Simulation summary

Formula; Space group; Case; Method; Remark; Result; observed
HgCu2SiTe4; P-42m; -; r2SCAN+rVV10; with most of the surface rearranged; "mean surface energy of the equilibrium shape 0.45 J/m²; share of the equilibrium shape on its main form of face 32 %; flatness of the equilibrium shape 1.211; elongation of the equilibrium shape 1; sphericity of the equilibrium shape 0.95; formation energy of a 5 nm particle 0.010 eV per atom"; -
Y3LuO6; C2; native oxygen interstitial (O_i); r2SCAN with HSE06 band edges; -; "transition level above valence band (0/-2) 1.94 eV; transition level below conduction band (0/-2) 3.66 eV"; -
Sr2CoTaO6; Fm-3m; -; r2SCAN+U; -; highest NQR line (O) 1.20 MHz; -
AgTe2S; Cm; -; r2SCAN+rVV10; -; "width of hyperbolic range 0.10 eV; mean interband ε2 from 800 to 2500 nm 24"; -
MgCr3S6O24; P1; -; r2SCAN+U; -; "energy above hull 75 meV/atom; density 2.88 g/cm³"; -
AlN; -; indium replacing aluminum (In_Al), optimal growth conditions for forming the defect; r2SCAN with HSE06 band edges; -; "formation energy with Fermi level at valence band top (charge 0) 1.55 eV; formation energy with Fermi level at valence band top (charge -1) 7.50 eV; formation energy with Fermi level at valence band top (charge -2) 12.98 eV"; -
CdPdGd; P-62m; -; r²SCAN; -; "field gradient Vzz (Gd) 1.93 ×10²¹ V/m²; field gradient's asymmetry (Gd) 0.80; quadrupole coupling size (Gd) 59.2 MHz; highest NQR line (Gd) 32.6 MHz; field gradient Vzz (Cd) -1.66 ×10²¹ V/m²; field gradient's asymmetry (Cd) 0.40"; -
Mn2NiIn; F-43m; -; r²SCAN; -; "nearest neighbours (Mn–In) 2.68 Å; nearest neighbours (Mn–Ni) 2.68 Å"; -
ZnAuMgY; F-43m; -; r²SCAN; -; "unscreened plasma energy of free electrons 5.40 eV; lowest plasmon 12.79 eV; plasmonic quality −ε1/ε2 at 633 nm 0.50; sunlight absorbed by an opaque piece 38 %; daylight through a 10 nm film 40 %; mean interband ε2 from 800 to 2500 nm 33"; -
MgIn2O4; Cmce; -; SevenNet-l3i5 (machine-learned potential); -; energy of formation -1.75 eV per atom; -
ZrMgY2O6; P2_1/c; positive charge carriers (holes); HSE06 + spin-orbit coupling; -; "Seebeck coefficient at 600 K (doping 1e+18 per cm³) 755 μV/K; Seebeck coefficient at 600 K (doping 1e+19 per cm³) 557 μV/K; Seebeck coefficient at 600 K (doping 1e+20 per cm³) 361 μV/K; Seebeck coefficient at 600 K (doping 1e+21 per cm³) 178 μV/K"; -
RhCaAsO6; P-31c; -; r²SCAN; -; "states at the Fermi level per eV per atom of its element (Ca 3d) 0.013; states at the Fermi level per eV per atom of its element (Rh 4d) 0.67; states at the Fermi level per eV per atom of its element (As 4s) 0.008; states at the Fermi level per eV per atom of its element (As 4p) 0.007; states at the Fermi level per eV per atom of its element (O 2p) 0.11"; -
Pd2In3; P-3m1; (10-10) surface, ending in PdIn over PdIn; r²SCAN; -; work function 4.21 eV; -
Mg3LaSb3; R-3; -; r2SCAN+rVV10; -; "rms displacement along one axis at 298 K (La) 0.097 Å; rms displacement along one axis at 298 K (Mg) 0.115 Å; rms displacement along one axis at 298 K (Sb) 0.101 Å"; -
Sr2TeBr2; R-3m; -; HSE06; -; theoretical band gap 3.65 eV; -
Ag4CdSi2S7; Cc; -; r²SCAN; -; "energy above hull 5 meV/atom; cohesive energy 3.57 eV/atom; density 4.49 g/cm³"; -
Y3SeBr7; P3m1; -; r2SCAN+rVV10; -; "electron mass (in the ab plane) 0.97 m_e; electron mass (along c) 6.9 m_e"; -
matlockite-type PbBrF; -; -; optB86b-vdW; -; volume 22.2 Å³ per atom; volume = 22.10 Å³/atom (diffraction)
CuCaAs; P6_3/mmc; native calcium interstitial (Ca_i), optimal growth conditions for forming the defect; r2SCAN with HSE06 band edges; further charges may be stable; formation energy with Fermi level in mid gap 5.07 eV; -
Ba2Sr2Pd3; C2/m; -; r²SCAN; -; "states at the Fermi level per eV per atom of its element (Ba 5d) 0.38; states at the Fermi level per eV per atom of its element (Sr 4d) 0.35; states at the Fermi level per eV per atom of its element (Pd 4d) 0.052"; -
Ag3LaCa2; P4/mmm; -; r²SCAN; -; "plasma frequency 4.55 eV; rms Fermi velocity 4.99 ×10⁵ m/s; resistivity times mean free path 13.2 ×10⁻¹⁶ Ω m²; lowest plasma frequency 3.90 eV; highest plasma frequency 4.84 eV; resistivity times mean free path along best axis 12.0 ×10⁻¹⁶ Ω m²"; -
SnSr2I6; C2/m; -; rVV10; -; mean electron mass 0.69 electron masses; -
Au3K3Sb2; R-3m; -; r2SCAN+rVV10; -; "electron mass (in the ab plane) 0.15 m_e; electron mass (along c) 4.6 m_e"; -
K2PdC2; P-3m1; at 300 K; r²SCAN; -; frequency below which heat is carried (50%) 71 cm-1; -